DFT results

Crystal; Symmetry; System; Method; Remark; Result; expt.
kotulskite (PdTe); P63/mmc; -; DFT (r2SCAN); -; "11 component of the elastic stiffness tensor in Voigt notation 137 GPa; 12 component of the elastic stiffness tensor in Voigt notation 106 GPa; 13 component of the elastic stiffness tensor in Voigt notation 78.0 GPa; 33 component of the elastic stiffness tensor in Voigt notation 148 GPa; 44 component of the elastic stiffness tensor in Voigt notation 16.0 GPa"; -
tetragonal MgRuGe; I4mm, No. 107; -; DFT (r2SCAN); -; "V_zz(Mg) -0.89 ×10²¹ V/m²; asymmetry parameter of the electric field gradient at Mg 0.00; absolute value of eQV_zz/h at the magnesium nucleus 4.27 MHz; highest Mg NQR frequency 1.28 MHz; V_zz(Ru) -4.01 ×10²¹ V/m²; asymmetry parameter of the electric field gradient at Ru 0.00"; -
tetragonal InGaP2; P-4m2, No. 115; superlattice with 2/2 periodicity; DFT (r2SCAN); -; "average lattice thermal conductivity at room temperature 37.67 W/m·K; in-plane (⊥ c) lattice thermal conductivity at room temperature 41.14 W/m·K; lattice thermal conductivity κ_L along c at room temperature 30.73 W/m·K; average lattice thermal conductivity of the isotopically pure crystal at room temperature 38.73 W/m·K"; -
C8H32B6CrO2; P21/c; at 6 GPa; hybrid DFT (HSE06); "not the ground state; doubtful: the run may have ended in a false, metastable or unconverged electronic or spin state"; calculated band gap E_g 3.40 eV; -
orthorhombic Ir2S3; Pbcn, No. 60; holes; r2SCAN + spin-orbit coupling; The undoped crystal's own electrons and holes change the coefficient by 10 μV/K or more up to 10¹⁸ per cm³ at 900 K, and the second set's often at heavier doping and lower temperature too. Those values hang on the gap, and on giving electrons and holes the same relaxation time. r2SCAN usually makes a gap too narrow; "S at carrier concentration 1e+18 cm⁻³ and T = 600 K 613 uV/K; S at carrier concentration 1e+19 cm⁻³ and T = 600 K 417 uV/K; S at carrier concentration 1e+20 cm⁻³ and T = 600 K 236 uV/K; S at carrier concentration 1e+21 cm⁻³ and T = 600 K 118 uV/K"; -
rhombohedral Mg2ScPaS6; R3, No. 146; -; DFT (r2SCAN); -; energy offset between the first and second valence bands 0.06 eV; -
rhombohedral Mg16MoAl12; R3m, No. 160; -; DFT (r2SCAN); -; V/N 19.2 Å3/atom; -
CsInCl3; I4/m; on the r2SCAN+rVV10 structure; DD-RSH-CAM with spin-orbit coupling; -; calculated direct gap E_g^dir 3.72 eV; optical gap 2.9 eV (charge-ordered distorted double perovskite, 300 K, optical absorbance in diamond anvil cell)
tetragonal Ca2MgAu3Al4; P-4m2, No. 115; -; DFT (r2SCAN); -; "L* (CIELAB colour) 81; a* coordinate in CIELAB color space 3; CIELAB b* 13; metric chroma C*_ab 14"; -
α-AgGaO2; -; -; RPA@r2SCAN; -; ΔH_f -1.43 eV atom⁻¹; -
orthorhombic RbAgMnSe2; Cmme, No. 67; -; r2SCAN+rVV10 shifted to the HSE06 gap; -; "refractive index at 589 nm for light polarized along a 2.66; index of refraction along b at a wavelength of 589 nm 2.48; n_c(589 nm) 2.54"; -
CdAg; I41/amd; on the lattice of AuAg; HSE12s; -; calculated band gap E_g 0.00 eV; unstrained CdAg (Pm-3m): band gap 0 eV (metallic, no gap)